Calculated properties

1. Zn2SSe (space group P3m1): r2SCAN meta-GGA average κ<sub>L</sub> at 300 K 17.11 W/(m K), phonon thermal conductivity κ<sub>ph</sub> in the plane normal to c at 300 K 17.28 W/(m K), c-axis κ<sub>lat</sub> at 300 K 16.76 W/(m K), orientation-averaged phonon thermal conductivity at 300 K for isotopically pure material 18.03 W/(m K)
2. half-Heusler FeTaSb (space group F-43m), (111) biaxial strain, ε = +0.8%: PET-OMat-S (machine-learned potential) average κ<sub>L</sub> at 300 K 22.18 W/(m K), phonon thermal conductivity κ<sub>ph</sub> in the plane normal to c at 300 K 22.11 W/(m K), c-axis κ<sub>lat</sub> at 300 K 22.33 W/(m K), orientation-averaged phonon thermal conductivity at 300 K for isotopically pure material 22.34 W/(m K); vs experiment: unstrained FeTaSb (F-43m): thermal conductivity 8.8 W/(m K) (polycrystal, 295 K, laser flash)
3. Mg5ZnO6 (space group P-4m2), at 1.5 GPa: r2SCAN meta-GGA average κ<sub>L</sub> at 300 K 27.59 W/(m K), phonon thermal conductivity κ<sub>ph</sub> in the plane normal to c at 300 K 26.56 W/(m K), c-axis κ<sub>lat</sub> at 300 K 29.66 W/(m K), orientation-averaged phonon thermal conductivity at 300 K for isotopically pure material 29.04 W/(m K)
4. wurtzite ZnS (space group P63mc): r2SCAN meta-GGA average κ<sub>L</sub> at 300 K 37.86 W/(m K), phonon thermal conductivity κ<sub>ph</sub> in the plane normal to c at 300 K 37.98 W/(m K), c-axis κ<sub>lat</sub> at 300 K 37.62 W/(m K), orientation-averaged phonon thermal conductivity at 300 K for isotopically pure material 41.97 W/(m K); vs experiment: ZnS (cubic, F-43m): thermal conductivity 26.6 W/(m K) (single crystal, 298 K); ZnS (phase not stated): thermal conductivity 0.26 W/(cm K) (300 K); ZnS (wurtzite, P63mc): thermal conductivity 27 W/(m K) (in the basal plane)
5. GaAl2N3 (space group Immm), -1.6% uniaxial strain along [010]: PET-MAD-S 1.6 (machine-learned potential) average κ<sub>L</sub> at 300 K 21.13 W/(m K), orientation-averaged phonon thermal conductivity at 300 K for isotopically pure material 21.30 W/(m K)